Computed values

At the DFT-r2SCAN level, BaSrNb2O6 (Fm-3m) shows a minimum ħω_p over polarizations of 4.74 eV, an integrated solar absorptance A_sol of an optically flat surface of 36 %, a Q_LSP (−ε′/ε″) at 633 nm of 4.27, a R at 633 nm of 80 %, a visible light transmittance of a film 10 nm thick of 97 % and a reflectance contrast between polarisations at 633 nm of 0 points.

According to DFT (LDA), trigonal ZrSiC₂ (No. 156) has a hole conductivity effective mass (directional harmonic mean) of 0.356 m_e.

At the DFT-r2SCAN level, orthorhombic ZrRb₂Te₂Se (No. 36) shows an E_nonpolar − E_polar of 9.1 meV per atom and a polarisation reversal barrier of 9.1 meV per atom.

At the VASP (PBE+U) level, As in Al6Ga30N36 shows a trap level above the valence band edge of 0.3157 eV, a capture barrier for holes of 0.00439 eV, a T_peak (DLTS) of 150 K and a PL energy of 3.06 eV.

At the r2SCAN+U+rVV10 level, orthorhombic CoCs₂O₃ (No. 63) shows an atomic volume of 22 Å3/atom.

According to r2SCAN+rVV10, CaAlGeH (P4/nmm) has a D_calc of 3.42 g/cm^3, a formation energy with respect to competing phases of 12 meV per atom and a cohesive energy Ec of 3.64 eV/atom.

At the DFT-r2SCAN level, L10 AlTi (-1.5% isotropic strain within the (001) plane) shows a lowest Γ-point phonon frequency excluding acoustic modes (imaginary reported as negative) of 276.0 cm-1.

According to DFT-r2SCAN, cubic PtPdMgLu (No. 216) has a spectral width of the hyperbolic region of 0.00 eV, a chroma in the L*a*b* color space of 20, a L* of 87, an a* (redness/greenness) of -5, a colour coordinate b* of 19 and a minimum ħω_p over polarizations of 6.46 eV.

At the DFT-PBE level, antifluorite Li2S (Fm-3m) shows an atomic volume of 16 Å3/atom. Measurements on it find a volume of 15.62 Å³/atom (diffraction).

At the DFT-HSE06 level, tetragonal Y₂LuO₄Br (No. 123) shows a calculated energy band gap of 2.8 eV.

At the r2SCAN+rVV10 level, orthorhombic Zn₂Ca (No. 74) shows a D_calc of 4.66 g/cm^3, a formation energy with respect to competing phases of -34 meV per atom, a cohesive energy Ec of 2.17 eV/atom and a N(EF) of 0.46 per eV per atom.

At the r2SCAN0 level, Cs2CaF4 (I4/mmm) shows a calculated direct band gap of 9.61 eV, a D_calc of 4.27 g/cm^3 and a formation energy with respect to competing phases of -2 meV per atom.

According to optB86b-vdW, monoclinic Au₂PbS₂ (No. 15) has a total magnetic moment per atom of 0.0 μB per atom.

At the TPSS level, orthorhombic Cd₃MgO₄ (No. 38) shows a calculated energy band gap of 0.4 eV.

According to our DFT code (r2SCAN), ZnTe–CdTe alloy (10% CdTe) doped with P to 10^19.12 cm⁻³, grown at 1000 °C, anion share 0.33 and a hydrogen partial pressure of 10^0 bar, with a post-growth anneal at 400 °C has a log10 hole carrier concentration (cm-3) of 19.12, an acceptor ionization energy EA of 0.0452 eV, a log₁₀ of the charge carried by compensating defects in e per cm³ of 13.56 and a thermodynamic supersaturation of -0.625 eV.

At the DFT-PBE level, orthorhombic Ag₂TeSe (No. 19) shows a D_calc of 6.84 g/cm^3 and a cohesive energy Ec of 2.57 eV/atom.

According to DFT-PBE, hexagonal Nb₂As (No. 194) has a D_calc of 7.98 g/cm^3, a cohesive energy Ec of 5.84 eV/atom and a N(EF) of 1.13 per eV per atom.

At the DFT-r2SCAN level, B2 AgCl shows a total magnetic moment per atom of 0.0 μB per atom.

At the DFT-r2SCAN level, Pd4SiTe (P4/mmm) shows an integrated solar absorptance A_sol of an optically flat surface of 37 %, a Q_LSP (−ε′/ε″) at 633 nm of 0.44, a R at 633 nm of 57 %, a visible light transmittance of a film 10 nm thick of 38 % and a reflectance contrast between polarisations at 633 nm of 15 points.

At the r2SCAN+U+rVV10 level, LiMnRuBr6 (R3) shows a calculated direct band gap of 0.40 eV.

At the DFT-HSE06 level, BaMg2P2 (Pnma) shows a calculated direct band gap of 1.88 eV.

According to PET-OMat-S (machine-learned potential), ScInN2 (R3m) has an atomic volume of 15 Å3/atom.

According to DFT (LDA), a C_Si center (site 2 of 2) in Si-XII (1 out of 32) (remark: doubtful: it includes the strain energy of another functional's geometry) has a substitutional energy of 1.6 eV.

According to an independent-particle absorption spectrum (r2SCAN+rVV10, shifted to HSE06's gap), Ba10N5Br4Cl (R-3m) has an independent-particle electronic dielectric constant of 4.84, an IPA birefringence Δn(0) in the static limit of 0.009, a n(0) (IPA) of 2.20, a spread in the absorption edge across light polarizations of 0.29 eV and a calculated absorption onset relative to the band gap of 0.49 eV.